Simulation summary

When Ruddlesden–Popper Sr$_{2}$LaMn$_{2}$O$_{7}$ is calculated with hybrid DFT (HSE06), the sizes of the largest moments within atomic spheres (Mn) is 3.06 μB. When it is measured, the ordered moment is 2.63 μB (bilayer Ruddlesden-Popper, tetragonal, type-A AFM, for Mn, 20 K, single crystal neutron diffraction).

When Ba2AgTeO6 (I4/m) is calculated with DFT (r2SCAN), the rms displacement along one axis at 298 K (Ag) is 0.079 Å, the rms displacement along one axis at 298 K (Ba) is 0.091 Å, the rms displacement along one axis at 298 K (Te) is 0.066 Å and the rms displacement along one axis at 298 K (O) is 0.108 Å.

When La4SbTe2Se (P2/m) (at 600 K) is calculated with r²SCAN+rVV10, the median free path (heat carriers) is 30 nm, the median speed (heat carriers) is 2.2 km/s and the median lifetime (heat carriers) is 12 ps.

We ran r²SCAN+rVV10 on Bi$_{6}$MnTe$_{10}$ (R$\bar{3}$m) and found that its mean phonon frequency is 85 cm-1, its Debye temperature of the mean phonon frequency is 162 K, its widest phonon gap is 0 cm-1, its zero point energy is 15.7 meV/atom and its isochoric specific heat at 298 K is 0.161 J/(g K).